BaCO3 (R3m), +4.5% uniaxial strain along [0001]; PBE+D3(BJ); calculated E$_{g}$: 4.45 eV
O3-sodium cobalt oxide, (0001) biaxial strain, ε = +0.5%; r2SCAN; calculated E$_{g}$: 1.70 eV
Ba2ZnF6 (I4/mmm); HSE06; calculated E$_{g}$: 7.41 eV
KLiZnTe$_{2}$ (I$\bar{4}$m2, tetragonal); an optimally tuned hybrid with spin-orbit coupling; calculated E$_{g}$: 2.72 eV
bcc lithium metal; PBE; calculated E$_{g}$: 0.00 eV; vs experiment: band gap 0 eV (bcc, a metal, no gap)
Cs$_{3}$AgO (P6$_{3}$/mmc, hexagonal); DD-r2SCANH with spin-orbit coupling; calculated E$_{g}$: 2.77 eV
cubic perovskite rubidium manganese trichloride; r2SCAN+U; calculated E$_{g}$: 4.68 eV
zinc(II) oxide, (0001) biaxial strain, ε = -1.6%; HSE06@PBE; calculated E$_{g}$: 2.57 eV; vs experiment: unstrained ZnO (P63mc): band gap 3.44 eV
TiSnS$_{4}$ (P$\bar{3}$m1, trigonal); HSE06; calculated E$_{g}$: 1.05 eV
RbZn$_{2}$Cl$_{5}$ (P31m, trigonal); r2SCAN+rVV10; calculated E$_{g}$: 4.30 eV
zinc fluoroborate (P$\bar{3}$, trigonal); HSE06; calculated E$_{g}$: 9.12 eV
CdBi$_{2}$ (P6/mmm, hexagonal), keeping the TlBi$_{2}$ lattice; LDA; calculated E$_{g}$: 0.00 eV
ordered Ga$_{0.5}$Al$_{0.5}$N (P3m1, trigonal); HSEsol; calculated E$_{g}$: 4.16 eV
2H delafossite silver indium oxide; r2SCAN0; calculated E$_{g}$: 2.68 eV; vs experiment: AgInO2 (α, delafossite, R-3m): band gap 1.9 eV
geikielite (magnesium metatitanate) (R$\bar{3}$, rhombohedral); HSE06; calculated E$_{g}$: 5.31 eV; vs experiment: band gap 3.7 eV (geikielite)
Tl$_{3}$SbS$_{3}$ (R3m, rhombohedral); r2SCAN; calculated E$_{g}$: 1.78 eV; vs experiment: band gap 1.78 eV (optical spectroscopy)
NaZr$_{2}$S$_{3}$Cl$_{3}$ (P31m, trigonal); HSE06; calculated E$_{g}$: 3.72 eV
α-LaS2 (P21/c); vdW-DF-cx; calculated E$_{g}$: 0.46 eV
SnGe3O8 (Immm); PBE; calculated E$_{g}$: 0.87 eV
TiSiC$_{2}$ (P$\bar{4}$m2, tetragonal), (110) biaxial strain, ε = -1%; PBEsol; calculated E$_{g}$: 0.19 eV
KNbB$_{2}$O$_{6}$ (Pmn2$_{1}$, orthorhombic); r2SCAN; calculated E$_{g}$: 3.91 eV
KNa3F4 (Pm-3m); PBE; calculated E$_{g}$: 5.47 eV
NaNCO (R3m, rhombohedral); HSE06@PBE; calculated E$_{g}$: 5.95 eV
zinc-blende GaAs (F-43m), +3% biaxial strain in the (001) plane; PBEsol; calculated E$_{g}$: 0.00 eV; vs experiment: unstrained GaAs (zincblende, F-43m): band gap 1.4 eV
LiRhH8 (I-4); r2SCAN+D4; calculated E$_{g}$: 4.26 eV
fluorite-type mercury(II) fluoride; PBE; calculated E$_{g}$: 0.93 eV
BAl$_{2}$P$_{3}$ (I$\bar{4}$m2, tetragonal); RPBE; calculated E$_{g}$: 0.91 eV
KScO$_{2}$ (R$\bar{3}$m, rhombohedral); r2SCAN; calculated E$_{g}$: 4.18 eV
CaCo$_{2}$O$_{4}$ (Fd$\bar{3}$m, cubic); HSE03; calculated E$_{g}$: 3.91 eV
LiTaN$_{2}$ (I4$_{1}$/amd, tetragonal); optB86b-vdW; calculated E$_{g}$: 0.00 eV
CaMgZr$_{2}$N$_{4}$ (R$\bar{3}$m, rhombohedral); HSE06; calculated E$_{g}$: 1.69 eV
MgCdSe2 (R-3m), on the lattice of MgZnSe2; PBE0@PBE; calculated E$_{g}$: 2.19 eV